r2SCAN run on GaTi4C2Se in P-6m2 finished: ρ × λ (worst axis) = 41.4 ×10⁻¹⁶ Ω m²
r²SCAN with spin–orbit coupling run on TbRbS2 in R-3m, hole carriers finished: maximum PF/τ at 300 K = 7.7 ×10¹⁰ W/(m K² s), maximum PF/τ at 600 K = 20 ×10¹⁰ W/(m K² s), maximum PF/τ at 900 K = 39 ×10¹⁰ W/(m K² s)
r2SCAN run on YbSn3 in Pm-3m finished: Yb 5d projected DOS at the Fermi level (states/eV per Yb atom) = 0.20, Yb 4f projected DOS at the Fermi level (states/eV per Yb atom) = 0.29, Sn 5s projected DOS at the Fermi level (states/eV per Sn atom) = 0.024, Sn 5p projected DOS at the Fermi level (states/eV per Sn atom) = 0.19
r²SCAN+U run on Mo2V2O11 in C2 finished: mass per unit volume = 3.87 g/cm^3, energy relative to competing phases = 24 meV per atom
r²SCAN+rVV10 run on PbSe2 in Pa-3 finished: averaged Pb self-IFC = 56 N/m, averaged Se self-IFC = 88 N/m
r2SCAN run on MoWInO4 in P1 finished: E_form = -1.70 eV per atom
r2SCAN run on ZnThSbN in P4/nmm, temperature: 300 finished: lattice thermal conductivity along the c axis at 300 K (BTE, r2SCAN) = 1.44 W m-1 K-1
r2SCAN run on YbCl2 in Pbca finished: atomic volume = 24.8 Å³/atom; vs measured: volume 25.61 Å³/atom (diffraction)
r2SCAN run on SnFeZnO4 in Imma finished: E_form = -1.61 eV per atom
r2SCAN run on amorphous Co40B34Fe26 (remark: a learned potential made the glass) finished: harmonic heat capacity at 500 K = 0.549 J g⁻¹ K⁻¹, harmonic heat capacity at 600 K = 0.563 J g⁻¹ K⁻¹
r2SCAN run on IrNiO4 in Cmmm finished: TN = 357 K, MFA critical temperature Tc = 506 K, bandwidth of the spin-wave dispersion = 363 meV, speed of the fastest magnons = 54 km s⁻¹
r2SCAN run on CuKCl2F in I4/mcm finished: average electron effective mass = 2.60 mₑ
CAM-B3LYP run on FeLaF6 in Fm-3m, +1.6% biaxial strain in the (110) plane finished: softest optical mode frequency at q = 0 (negative if unstable) = 30.16 cm⁻¹
r2SCAN run on Pt6RhNi in P4/mmm finished: absorptive part of the interband relative permittivity at 3 eV = 11, absorptive part of the interband relative permittivity at 5 eV = 4.6
r²SCAN+rVV10 run on Y2Ge in Pnma finished: net spin moment = 0.62 Bohr magnetons per atom
r²SCAN with spin–orbit coupling run on AlTlO2 in Fd-3m, hole carriers finished: thermoelectric power at 600 K and a carrier density of 1e+18 cm⁻³ = 820 uV/K, thermoelectric power at 600 K and a carrier density of 1e+19 cm⁻³ = 622 uV/K, thermoelectric power at 600 K and a carrier density of 1e+20 cm⁻³ = 424 uV/K, thermoelectric power at 600 K and a carrier density of 1e+21 cm⁻³ = 225 uV/K